## Al-doped 4H-SiC (10^20.1 cm⁻³) grown at 2100 °C with an anion share of 1
HSE06 defect energies in mass action results
base-10 logarithm of the hole concentration per cm³: 19.06
log10(compensating charge concentration [cm^-3]): 17.04
thermodynamic supersaturation: -0.0848 eV

## BaBe2O3 (R3)
r2SCAN+rVV10 results
calculated density: 4.61 g/cc
cohesive energy of the solid: 6.05 eV per atom

## aluminum orthotantalate (Pnc2, No. 30)
GGA-PBE results
calculated density: 7.25 g/cc
signed distance to the hull of all other phases (positive above): 57 meV per atom
cohesive energy of the solid: 6.88 eV per atom
measured: AlTaO4 (alumotantite, Pbcn): density 7.47 g/cm³

## potassium mercury oxide (K2HgO2) (I4/mmm, No. 139)
GGA-PBEsol results
remark: doubtful
hole eff. mass (directional harmonic avg.): 2.615 m_e

## TaNbO5 (Pmn21)
PBE+D3 results
remark: without LO-TO splitting
ω_max(Γ): 970 1/cm

## Nb2CN (P3m1, No. 156)
GGA-PBEsol results
density of electronic states g(E) within roughly 0.2 eV on either side of the Fermi level: 0.699 states/eV per atom
mean magnitude of the group velocity on the Fermi surface: 3.661 10⁵ m/s
unscreened plasma energy averaged over polarisation directions: 4.888 eV
bare in-plane plasma frequency ω_p,ab: 3.961 eV
intraband plasma frequency ω_p (E ∥ c): 6.348 eV
(ρλ)_avg over directions: 8.965 10⁻¹⁶ Ω m²

## intermetallic MgZr2Re (Fm-3m, No. 225)
GGA-PBE results
calculated density: 8.41 g/cc
signed distance to the hull of all other phases (positive above): 43 meV per atom
cohesive energy of the solid: 5.53 eV per atom
DOS(E_F): 0.66 per eV per atom

## intermetallic Nb6SnPb (Pm-3, No. 200)
PET-MAD-S 1.6 (machine-learned potential) results
ΔH_f: -0.1 eV per atom

## Rb4BaSb2 (R-3m)
r2SCAN+rVV10 results
average volume per atom: 44 Å3/atom

## aluminium nitride, under biaxial strain of +1.5% in the (0001) plane, other dimensions fixed
GGA-PBEsol results
static dielectric constant: 9
measured: unstrained AlN (wurtzite, P63mc): static permittivity 8.5 (300 K)

## Hf4TeSe (P-6m2)
r²SCAN results
calculated density: 11.50 g/cc
signed distance to the hull of all other phases (positive above): 49 meV per atom
cohesive energy of the solid: 5.75 eV per atom
DOS(E_F): 0.28 per eV per atom

## NbSiAs (P4/nmm)
PET-MAD-S 1.6 (machine-learned potential) results
average volume per atom: 16 Å3/atom
measured: volume 16.04 Å³/atom (diffraction)

## antifluorite dilithium selenide, -1% uniaxial strain parallel to [111]
GGA-PBEsol results
frequency of the lowest Γ-point optical mode (negative values denote imaginary frequencies): 285.2 1/cm
orientation-averaged phonon thermal conductivity at room temperature: 11.19 W/m·K
in-plane (⊥ c) lattice thermal conductivity at room temperature: 10.84 W/m·K
lattice thermal conductivity parallel to c (300 K): 11.88 W/m·K
average κ_L at room temperature (isotopically pure): 12.25 W/m·K

## diantimony trisulfide (Pnma, No. 62), 2D form, 2-layer stack
PBE+D3(BJ) results
cleavage energy E_cl: 0.6 J/m2

## Li2MgPd (Fm-3m)
r²SCAN results
net magnetization: 0.0 μ_B/atom

## yttrium gallium nitride (YGaN2) (P3m1, No. 156), under biaxial strain of -0.75% in the (11-20) plane
LDA results
electron effective mass: 0.15 m_e

## magnesium titanium oxide (Mg3TiO4) (P2/c, No. 13)
r²SCAN results
net magnetization: 0.0 μ_B/atom

## WNaB3O8 (P1, No. 1)
r²SCAN results
ΔH_f: -2.4 eV per atom

## sodium gallium sulfide (NaGaS2) (I4/mcm, No. 140)
r²SCAN results
average volume per atom: 20 Å3/atom

## BaGaSbO (R3m)
r²SCAN results
electron effective mass: 0.09 m_e

## intermetallic MoCu2Al (F-43m, No. 216)
GGA-PBE results
net magnetization: 0.3 μ_B/atom

## cesium lithium rhodium fluoride (Cs2LiRhF6) (Fm-3m, No. 225)
HSE results
calculated band gap: 4.3 eV

## KBi (Pmma), wavelength: 1550, thickness: 10
r²SCAN results
1550 nm reflectivity contrast between light polarizations: 51 points

## perovskite caesium cadmium fluoride, under biaxial strain of +2% in the (001) plane
LDA results
calculated direct gap E_g,dir: 3.946 eV

## intermetallic Rh2Pd2Be3Al (P4/mmm, No. 123)
r²SCAN results
ΔH_f: -0.8 eV per atom

## VLi5P2O9 (I4/mcm, No. 140)
AM05 results
maximum local spin moment: 1.776 μ_B

## NiSi3P4 (I-42m, No. 121), under biaxial strain of +2% in the (001) plane
SevenNet-0 (machine-learned potential) results
strain energy per atom: 2.654 meV per atom
half-trace of the in-plane stress tensor (compression negative): 1.233 GPa

## intermetallic FePt2Ni (P4/mmm, No. 123)
PW91 results
remark: doubtful: it includes the strain energy of another functional's geometry
ΔH_f: -0.2 eV per atom

## intermetallic RhPdBe2 (Fm-3m, No. 225)
r²SCAN results
calculated density: 8.77 g/cc
signed distance to the hull of all other phases (positive above): 12 meV per atom
cohesive energy of the solid: 4.94 eV per atom
DOS(E_F): 0.23 per eV per atom

## Bi2Ba8P3I (C2, No. 5)
r2SCANh results
calculated band gap: 1.8 eV

## CaGaN (P4/nmm)
r2SCAN+D3(BJ) results
calculated band gap: 0.0 eV

## Ba2Li2CS (P-6m2), neutral S vacancy, 24-atom cell
r²SCAN results
average outward breathing displacement of the defect's nearest neighbours: -0.118 Å
largest displacement magnitude among host-lattice atoms: 0.118 Å